Crystal, Space group, experimental value, Functional, Bulk elastic modulus [GPa]
Ruddlesden-Popper Mn2K3F7, -, -, r²SCAN+U, 55
iron platinum, C2/m, "FePt (P4/mmm): bulk modulus 208.1 GPa (293 K, electromagnetic acoustic resonance)", r²SCAN, 201
Mo5W2, C2/m, -, r²SCAN, 286
YScZn4, P6/mmm, -, r²SCAN, 81
AuAgBa, P-6m2, -, r²SCAN, 44
ordered In0.5Ga0.25Al0.25Sb0.75As0.25, P1, -, MACE-MPA-0 (machine-learned potential), 47
Ba3V4O13, C2/c, -, r²SCAN, 46
IrPS3Se, C2/m, -, rVV10, 40